Simulation summary

Ba2TiS4 (barium titanium sulfide) [Pnma, orthorhombic]
functional: r2SCAN+rVV10
volume per atom: 27.2 Å^3/atom
experiment: volume 27.27 Å³/atom (diffraction)